Q: What does r²SCAN+rVV10 give for K<sub>2</sub>SnS<sub>4</sub> (C2/m)?
A: The electron mass (along b) is 0.46 m_e, the electron mass (at 14° from c) is 0.92 m_e and the electron mass (at 14° from the normal to the bc plane) is 3.4 m_e.

Q: What does r²SCAN+rVV10 give for P63/mmc Re(0001) on Pnma ScAlO3(100) (remark: this method failed a lab check: work of separation)?
A: The work of separation is 1.62 J/m².

Q: What does PBEsol give for Mg<sub>2</sub>Ti<sub>5</sub>C<sub>3</sub> (R-3m)?
A: The magnetic moment is 0.00 μB per atom.

Task: estimate the r2SCAN result for Ni<sub>2</sub>PdCu (P4/mmm).
Answer: site moments (Ni) 0.75 μB and site moments (Pd) 0.20 μB

Q: What does r2SCAN give for Ca<sub>6</sub>Ga<sub>2</sub>NF (Fm-3m)?
A: The interband ε2 (3 eV) is 12 and the interband ε2 (5 eV) is 5.4.

Task: estimate the r2SCAN result for tetragonal Ge2NdNi2 (I4/mmm).
Answer: bulk modulus 123 GPa

Task: estimate the r²SCAN+rVV10 result for C<sub>8</sub>H<sub>18</sub>MnN<sub>16</sub>O<sub>6</sub> (P-1).
Answer: bulk over shear modulus 2.36, longitudinal sound speed 4.77 km/s, transverse sound speed 2.48 km/s, mean sound speed 2.77 km/s, Debye temperature 393 K and minimum lattice thermal conductivity 1.2 W/(m K)

Task: estimate the r²SCAN + SOC result for Ca2RhTaO6 (P21/c) (remark: The undoped crystal's own electrons and holes change the coefficient by 10 μV/K or more up to 10¹⁸ per cm³ at 900 K, and the second set's often at heavier doping and lower temperature too. Those values hang on the gap, and on giving electrons and holes the same relaxation time. r2SCAN usually makes a gap too narrow. HSE06 gives these bands a gap of 2.93 eV; The holes are so heavy that they may hop rather than move in bands, which the calculation assumes).
Answer: undoped conductivity over relaxation time (best conducting, 900 K) 0.0024 ×10¹⁸ per Ω m s, undoped conductivity over relaxation time (second, 900 K) 0.0022 ×10¹⁸ per Ω m s and undoped conductivity over relaxation time (third, 900 K) 0.0021 ×10¹⁸ per Ω m s

Task: estimate the r2SCAN result for UFeGa (P-62m).
Answer: interband ε2 (0.5 eV) 76, interband ε2 (0.75 eV) 60, interband ε2 (1 eV) 42, interband ε2 (1.25 eV) 36, interband ε2 (1.5 eV) 33 and interband ε2 (2 eV) 25

Task: estimate the r²SCAN+rVV10 shifted to the HSE06 gap result for GeSi<sub>2</sub>H (P-3m1).
Answer: calculated onset above band gap 0.26 eV, onset of direct absorption at 10 per μm 3.08 eV, direct absorption at 589 nm 0.53 per μm and efficiency of an ideal solar cell 0.5 μm thick by direct absorption 16.7 %

Q: What does r²SCAN+U give for NaLa2NpO6 (P21/c)?
A: The mean Bader basin volume (Na) is 8.5 Å³, the mean Bader basin volume (La) is 19.5 Å³, the mean Bader basin volume (Np) is 15.0 Å³ and the mean Bader basin volume (O) is 15.8 Å³.

Task: estimate the PET-MAD-S 1.6+D3(BJ) (machine-learned potential) result for ZnAl<sub>2</sub>SeTe<sub>3</sub> (P1) (-2.25% [001] uniaxial strain).
Answer: volume 28.3 Å³ per atom

Task: estimate the HSE06 result for BaCu2O3 (Cmmm).
Answer: shear modulus (Hill average) 44.02 GPa, Young's modulus (Hill average) 114.1 GPa, Poisson's ratio (Hill average) 0.296, longitudinal speed of sound in a polycrystal 5.132 km/s, transverse speed of sound in a polycrystal 2.761 km/s and elastic Debye temperature 372.4 K

Task: estimate the r2SCAN result for LaMnSbO (P4/nmm).
Answer: shear modulus 36.6 GPa, Young's modulus 92.3 GPa, Poisson ratio 0.26, density 6.35 g/cm³, hydrostatic bulk modulus 63.4 GPa and universal anisotropy index 0.33

Task: estimate the r2SCAN result for Pr2Ni2Sn (Immm).
Answer: volume 21.8 Å³ per atom

Q: What does an estimate of Ce³⁺'s light (r²SCAN+U ΔSCF and a learned potential's force constants, scaled to measurement) give for SrAlSiN<sub>3</sub> (Cc)?
A: The estimated energy of Ce³⁺'s 5d-4f emission is 2.34 eV.